First-principles data

Sn2WO5 [P21/c], interstitial Na by the study of a defect in HSE06 (with r2SCAN+rVV10's lattice and size correction) => defect's donor level by HSE06, below the conduction-band bottom 0.43 eV, defect's deepest level by HSE06, from the nearer band edge 0.43 eV
Bi1 Ga1 Sr2 Te5 [Cmc21, orthorhombic] by r2SCAN+rVV10 => nearest neighbours (Ga–Te) 2.58 Å, nearest neighbours (Bi–Te) 2.98 Å, nearest neighbours (Sr–Te) 3.34 Å
Ga1 Ge1 Na1 O4 [I-4, tetragonal] by DFT-HSE06 => theoretical band gap 5.23 eV
Ag3 Hg1 Pd4 [Cmcm, orthorhombic] by DFT-r2SCAN => energy of formation -0.11 eV/atom
A15 Ti3Sb, dilute solid solution of manganese by DFT-r2SCAN (remark: it replaces Sb; with a chemical potential of -1.78 eV for the replaced atom) => heat of solution from its element -0.31 eV
Bi3 Nb1 O7 [P-1, triclinic] by DFT-r2SCAN => energy above hull 0.0 meV/atom, cohesive energy 4.86 eV/atom, density 8.43 g/cm³, formation energy with spin-orbit coupling -1.720 eV/atom
LiFeI4 [I-4] by DFT-PBEsol => density 4.302 g/cm³, mean distance to the nearest neighbour 2.561 Å, lattice constant a 6.192 Å, lattice constant c 11.49 Å, mean distance from the Li site to its 4 nearest neighbours 2.743 Å
C10H18Br2Sb4Te2Sn [P-1, triclinic] by rVV10 => density 3.326 g/cm³, mean distance to the nearest neighbour 1.460 Å, lattice constant a 7.075 Å, lattice constant b 8.945 Å, lattice constant c 9.840 Å, mean distance from the Sb site to its first shell of neighbours 1.898 Å
Ge2 Si1 Sr2 Zn1 [P63/mmc, hexagonal] by DFT-r2SCAN => absorption of a small sphere in water (400 to 700 nm) 11 μm²/μm³, absorption of a small sphere in water (700 to 1350 nm) 2.0 μm²/μm³
AgAu6In2 [P42/mnm] by DFT-r2SCAN (remark: metallic, and in good metals electrons carry most of the heat) => bulk over shear modulus 6.12, longitudinal sound speed 3.16 km/s, transverse sound speed 1.16 km/s, mean sound speed 1.31 km/s, Debye temperature 149 K, minimum lattice thermal conductivity 0.44 W/(m K)
Co3 Rh1 [P-6m2, hexagonal] by DFT-r2SCAN => density of states within about 0.2 eV of the Fermi level 0.780 states/eV per atom, mean Fermi velocity 3.844 10⁵ m/s, spin polarisation near the Fermi level -60.04 %, largest spin moment on one atom 2.000 μB
Pu1 S8 Ta4 [C2/m, monoclinic] by DFT-r2SCAN => net moment 0.00 μB/atom
Fe1 Mo1 Si1 [Pnma, orthorhombic] by DFT-PBEsol => net moment 0.00 μB/atom
alpha-germanium(II) telluride [R3m, rhombohedral], In_Ge, in the growth that favours it most by r2SCAN+rVV10 with HSE06 band edges (remark: further charges may be stable) => formation energy with Fermi level at valence band top (charge 0) 0.84 eV, formation energy with Fermi level at valence band top (charge -1) 0.94 eV
spodiosite-type Ca2CrO4Cl, at 600 K by r2SCAN+U => isochoric heat capacity 2.54 MJ/(m³ K)
Ba2 In1 Se5 Tm1 [Cmc21, orthorhombic] by r2SCAN+rVV10 and r2SCAN => largest longitudinal e 0.21 C/m², largest longitudinal d 4.1 pC/N, largest shear d 6.5 pC/N, size of hydrostatic d 3.9 pC/N, largest longitudinal g 36.2 mV m/N, largest thickness coupling k2 0.6 %
Ag4 In1 Sb1 [F-43m, cubic] by DFT-r2SCAN => wavelength (dip in reflectance) 640 nm, reflectance (dip in reflectance) 61 %
O14 Pb5 Ti5 [P1, triclinic] by r2SCAN+U => shear modulus 32.6 GPa, Young's modulus 82.5 GPa, Poisson ratio 0.27, density 7.41 g/cm³, hydrostatic bulk modulus 24.1 GPa, universal anisotropy index 11
SrCa2PN [P4/mmm], holes by r2SCAN+SOC (remark: The undoped crystal's own electrons and holes change the coefficient by 10 μV/K or more up to 10¹⁸ per cm³ at 900 K, and the second set's often at heavier doping and lower temperature too. Those values hang on the gap, and on giving electrons and holes the same relaxation time. r2SCAN usually makes a gap too narrow. HSE06 gives these bands a gap of 1.17 eV) => Seebeck coefficient at 300 K (doping 1e+18 per cm³) 368 μV/K, Seebeck coefficient at 300 K (doping 1e+19 per cm³) 184 μV/K, Seebeck coefficient at 300 K (doping 1e+20 per cm³) 70 μV/K, Seebeck coefficient at 300 K (doping 1e+21 per cm³) 34 μV/K
Pt3Sn(111) on Si2N2O(010) (sinoite structure) by r2SCAN+rVV10 with HSE06 band edges => electron barrier 4.74 eV
FeMn3B2 [Fmm2], +2% biaxial strain in the (001) plane by DFT-HSE06 => lowest optical phonon at the zone centre (negative if imaginary) 138.2 cm⁻¹
Ga2 Ge1 Na2 S6 [Fdd2, orthorhombic] by PBE+D3 => theoretical band gap 2.69 eV; vs experiment: band gap 3.1 eV
1212-type TlBa2YCu2O7 by DFT-r2SCAN => bulk over shear modulus 1.94, longitudinal sound speed 5.18 km/s, transverse sound speed 2.86 km/s, mean sound speed 3.19 km/s, Debye temperature 392 K, minimum lattice thermal conductivity 1.0 W/(m K)
CsMgH3 [R-3m], Sc on Mg's site, site 6c at 0 0 0.38 by r2SCAN with HSE06 band edges => zero phonon line (hole capture at charge 0) 2.80 eV, relaxation energy (hole capture at charge 0) 0.67 eV, mean phonon energy (hole capture at charge 0) 135 meV, classical barrier to nonradiative capture (hole capture at charge 0) 1.70 eV, emission peak if radiative (hole capture at charge 0) 2.13 eV, emission width at 300 K (hole capture at charge 0) 0.71 eV